Mg5GeBr12 [C2/m]
functional: r²SCAN+rVV10
EFG tensor eigenvalue V_zz for Ge: 0.54 ×10²¹ V/m²
asymmetry parameter η of the Ge EFG tensor: 0.00
magnitude of C_Q(Ge): 2.54 MHz
highest Ge NQR frequency: 0.424 MHz

MgZn2O3 [P2_1/m]
functional: r2SCAN meta-GGA
calculated width of the largest electronic gap close to E_F: 2.554 eV
calculated energy separation between the highest filled and lowest empty states: 2.554 eV
observed: MgZn2O3 (alloy, P63mc): band gap = 3.99 eV (film, optical transmission)

SrCa2GaN [P4/mmm]
functional: r²SCAN+rVV10
wavelength at the reflectance minimum: 650 nm
dip reflectivity R_dip: 25 %

CdZn4Se4S(0 1 0) surface [Imm2]
functional: r²SCAN+rVV10
E_surf: 0.54 J m⁻²

MnFeSbO6 [P4_2nm]
functional: r²SCAN+U
rms vibrational amplitude of manganese along a single axis at T = 0 K: 0.033 angstrom
rms vibrational amplitude of iron along a single axis at T = 0 K: 0.038 angstrom
rms vibrational amplitude of antimony along a single axis at T = 0 K: 0.028 angstrom
rms vibrational amplitude of oxygen along a single axis at T = 0 K: 0.052 angstrom

C8H7CdFO6 [P-1]
functional: r²SCAN+rVV10
effective mass of electrons at an angle of 15° to [1−1−1]: 2.8 m₀
effective mass of electrons at an angle of 20° to [11−1]: 11 m₀
effective mass of electrons at an angle of 23° to [111]: 25 m₀

YCu5O4 [P-3m1]
functional: r2SCAN meta-GGA
mean atomic volume: 11.8 Å^3/atom

Na2CdSnCl6 [R3]
functional: HSE06 hybrid DFT
mean atomic volume: 26.7 Å^3/atom

HgMn5Br12 [C2/m]
functional: r²SCAN+U+rVV10
volume magnetization μ_0M: 0.12 T

SnGe3Te4 [Pmn2_1]
functional: r²SCAN+rVV10
remark: has imaginary modes
frequency of the most unstable phonon mode: -41 cm^-1
high-frequency edge of the phonon DOS: 173 cm^-1
highest zone-center longitudinal optical phonon frequency: 157 cm^-1

W3MoS4O4 [Pm], uniaxial strain ε = -2% along [100]
functional: r²SCAN+D3(BJ)
a-axis lattice constant: 4.993 angstrom
b-axis lattice constant: 3.003 angstrom
length of lattice vector c: 11.61 angstrom
calculated density: 8.013 g cm⁻³
average nearest-neighbor distance ⟨d_NN⟩: 2.130 angstrom
shortest W nearest-neighbour distance: 1.978 angstrom

Sc3CrO6 [R-3]
functional: r²SCAN+U
remark: the magnetic order is undecided
magnetization M: 0.30 μB/atom

In3AlN4 [Cm], p-type carriers
functional: r²SCAN with spin–orbit coupling
remark: The undoped crystal's own electrons and holes change the coefficient by 10 μV/K or more up to 10¹⁹ per cm³ at 900 K, and the second set's often at heavier doping and lower temperature too. Those values, of which some even have their sign reversed, hang on the gap, and on giving electrons and holes the same relaxation time. r2SCAN usually makes a gap too narrow. HSE06 gives these bands a gap of 1.42 eV
maximum power factor divided by relaxation time at 300 K with a Seebeck coefficient magnitude of at least 100 μV/K: 8.1 ×10¹⁰ W/(m K² s)

Sc4Hf3ZrN8 [R-3m], neutral Sc vacancy (site 2 of 2), 32-atom cell
functional: HISS
D(E) averaged from about 0.4 eV below to about 0.4 eV above E_F: 0.152 states/eV per atom

Ga4C3 [R-3m], -1.6% equibiaxial strain in (0001)
functional: GW (G0W0 from r²SCAN)
calculated band gap: 0.84 eV

Y4Ru2Au [R-3m]
functional: r2SCAN meta-GGA
N(E_F) with SOC: 0.51 per eV per atom